First-principles data

| formula | symmetry | method | remark | formation energy [eV per atom] | measured |
|---|---|---|---|---|---|
| CsTl2BiBr6 | R3 | r²SCAN+rVV10 | - | -1.09 | - |
| YCoIn5 | P4/mmm | r²SCAN+rVV10 | - | -0.33 | - |
| C5H11NNiO7S | P2_1, No. 4 | r²SCAN+rVV10 | - | -0.74 | - |
| Cs1 Hg2 Se2 Te2 Tl1 | C2, No. 5 | LAK | - | -0.39 | - |
| C6 Fe1 K1 La1 N6 | P-31c, No. 163 | r2SCAN meta-GGA | - | -0.33 | - |
| C2H6O6 | P2_1/c, No. 14 | vdW-DF-C09 | doubtful: it includes the strain energy of another functional's geometry | -1.14 | formation enthalpy = -1426 kJ/mol (298 K, combustion calorimetry) |
| barium copper sulfide BaCu2S3 | Immm, No. 71 | r2SCAN meta-GGA | - | -0.95 | - |
| Nb2Rh3In intermetallic | P4/mmm, No. 123 | r2SCAN meta-GGA | - | -0.47 | - |
| In1 S3 Si1 | P-31m, No. 162 | r²SCAN+D3(BJ) | - | -0.80 | - |
| N4 Si1 Ti6 | Cmcm, No. 63 | r2SCAN meta-GGA | - | -1.62 | - |
| cobalt zinc nitride Co2Zn2N | P4/mmm, No. 123 | GGA-PBEsol | - | 0.05 | - |
| Ta2Nb3Mo intermetallic | Cmmm, No. 65 | r2SCAN meta-GGA | - | -0.04 | - |
| titanium niobium germanide Ti2NbGe2 | P4/mbm, No. 127 | HSE06 hybrid DFT | - | -0.72 | - |
| tantalum selenide TaSe2 | R-3m, No. 166 | r²SCAN+D3(BJ) | - | -0.91 | - |
| F12 Sb2 Sr1 | P-1, No. 2 | r²SCAN+rVV10 | - | -2.91 | - |
| C5H4N2O4Zn | P2_1/c, No. 14 | r²SCAN+rVV10 | - | -0.65 | - |
| Ag2Zn2Ga | P4/mbm | r2SCAN meta-GGA | - | 0.08 | - |
| C16H17BrN2O4 | P-1 | r²SCAN+rVV10 | - | -0.21 | - |
| CaCuAg2Al2 intermetallic | Cmmm, No. 65 | r2SCAN meta-GGA | - | -0.27 | - |
| As1 Pt2 Te1 | P-6m2, No. 187 | AM05 | - | -0.15 | - |
| Fr2CaI2Cl2 | I4/mmm | r²SCAN+rVV10 | - | -2.22 | - |
| ScBeB14 | Imma | r2SCAN meta-GGA | - | -0.23 | - |
| Pd6SnBi2 intermetallic | I4mm, No. 107 | r2SCAN meta-GGA | - | -0.35 | - |
| cesium magnesium bismuth antimonide CsMg4BiSb2 | P4/mmm, No. 123 | r²SCAN+rVV10 | - | -0.57 | - |